DFT results

Task: estimate the TPSS result for SnPbAuI7 (space group P1).
Answer: calculated band gap 0.97 eV

Q: What does HSE give for Ac5As2O10Cl (space group C2/m)?
A: The calculated band gap is 4.69 eV.

Task: estimate the r2SCAN+rVV10 result for MnAs4S7 (space group C2/m).
Answer: calculated band gap 0.66 eV

Task: estimate the optB88-vdW result for Hg4SSeTe2 (space group I-42m) (+1.2% [110] uniaxial strain).
Answer: calculated band gap 0.00 eV

Task: estimate the HSE result for LiAlSnO4 (space group Imma).
Answer: calculated band gap 4.87 eV

Task: estimate the EV93 result for KH2I (space group Pmmn).
Answer: calculated band gap 4.71 eV

Q: What does HSE give for KLiMoO4 (space group Cc)?
A: The calculated band gap is 6.14 eV.

Task: estimate the HSE result for Na3PO3S (space group R3c).
Answer: calculated band gap 5.46 eV

Q: What does HSE give for ZrI2 (space group R-3m)?
A: The calculated band gap is 0.85 eV.
In the lab, ZrI2 (α (β-MoTe2 type), P21/m) shows a band gap of 0.1 eV (approximate, electrical).

Q: What does HSE give for C16H12Cl2O2 (space group P-1)?
A: The calculated band gap is 3.89 eV.

Q: What does HSE give for gamma-Si3N4?
A: The calculated band gap is 4.78 eV.
In the lab, it shows a band gap of 4.8 eV (c (cubic)).

Q: What does HSE give for GaNbO4 (space group F-43m)?
A: The calculated band gap is 6.57 eV.

Q: What does HSE give for RhPdIn2 (space group P4/mmm) (P4/mmm ordering, 67% unlike pairs)?
A: The calculated band gap is 0.00 eV.

Task: estimate the HSE result for Ru2HfGe2 (space group I4/mmm).
Answer: calculated band gap 0.00 eV

Q: What does GGA-PBEsol give for C10H10Fe (space group P21/c) (under 2 GPa pressure)?
A: The calculated band gap is 2.65 eV.

Q: What does HSE give for SrGeV2O8 (space group C2/m)?
A: The calculated band gap is 4.61 eV.

Task: estimate the HSE result for Pb2CaSbBr2Cl (space group P4/mmm).
Answer: calculated band gap 0.00 eV

Task: estimate the HSE result for BaAg2F8 (space group I-4).
Answer: calculated band gap 3.95 eV

Q: What does r2SCANh give for In2Sc2AlN5 (space group R3m)?
A: The calculated band gap is 2.10 eV.

Q: What does r²SCAN give for BaAg2As2 (space group I4/mmm)?
A: The calculated band gap is 0.00 eV.

Task: estimate the HSE result for C11H12N2O3S (space group P-1).
Answer: calculated band gap 3.96 eV

Task: estimate the r²SCAN result for Sr3Ni2Ir7 (space group R-3m).
Answer: calculated band gap 0.00 eV

Q: What does r²SCAN give for ordered Al0.75Ga0.25N (space group P3m1)?
A: The calculated band gap is 3.91 eV.
Measurements on Al0.75Ga0.25N (alloy, wurtzite, P63mc) find a band gap of 5.25 eV (film, 300 K, deep-UV photoluminescence).

Task: estimate the SCAN+rVV10 result for the (001) surface plane of UMoC2 (space group Pnma) (11.0 Å thin film).
Answer: calculated band gap 0.00 eV

Task: estimate the PBEsol+D3(BJ) result for Hg2Zn3Se2STe2 (space group P1) (Cm ordering, 46% unlike pairs) (remark: doubtful: the gap is so narrow that the bands may be crossed or inverted).
Answer: calculated band gap 0.14 eV

Q: What does r²SCAN give for Zr8Fe3Pt (space group C222) (+1.2% shear, axes [001] and [010])?
A: The calculated band gap is 0.00 eV.

Q: What does DD-PBE0 give for MgAl2O4 (space group Cmcm)?
A: The calculated band gap is 8.37 eV.

Q: What does r²SCAN give for YMnC2 (space group P63/mmc)?
A: The calculated band gap is 0.00 eV.

Q: What does r²SCAN give for Hf3Nb3Pt2 (space group Pmm2) (-4.5% uniaxial strain along [010])?
A: The calculated band gap is 0.00 eV.

Q: What does BEEF-vdW give for InGa5Bi6 (space group P3m1) ((0001)-plane biaxial strain: -3%)?
A: The calculated band gap is 0.00 eV.

Task: estimate the HSE result for TlEu2Br6 (space group P-31m).
Answer: calculated band gap 0.00 eV

Task: estimate the HSE result for Ni2VS4 (space group Imma).
Answer: calculated band gap 0.00 eV